Calculated properties

TaIrGe [F-43m] | DFT-r2SCAN | cell volume per atom: 17.9 A^3/atom
monoclinic BaPbFe2O5 [C2, monoclinic] | DFT-r2SCAN | cell volume per atom: 16.6 A^3/atom
rhombohedral ReP2O7 [R-3, rhombohedral] | DFT-r2SCAN | cell volume per atom: 13.7 A^3/atom
cubic Ag2O [Pn-3m, cubic] | rVV10 | cell volume per atom: 18.7 A^3/atom; vs measured: volume = 17.98 Å³/atom (diffraction)
tetragonal KIO2F2 [P-42_1m, tetragonal] | DFT-r2SCAN | cell volume per atom: 17.7 A^3/atom; vs measured: KIO2F2 (Pca21): volume = 17.53 Å³/atom (diffraction)
tetragonal Li2CdSiTe4 [I-4, tetragonal] | DFT-r2SCAN | cell volume per atom: 31.2 A^3/atom
trigonal BaAlGeH [P3m1, trigonal] | DFT-PBEsol | cell volume per atom: 20.7 A^3/atom; vs measured: volume = 21.32 Å³/atom (300 K, diffraction)
zinc-blende GaAs [F-43m] | PET-OMat-S (machine-learned potential) | cell volume per atom: 23.8 A^3/atom; vs measured: volume = 22.59 Å³/atom (diffraction)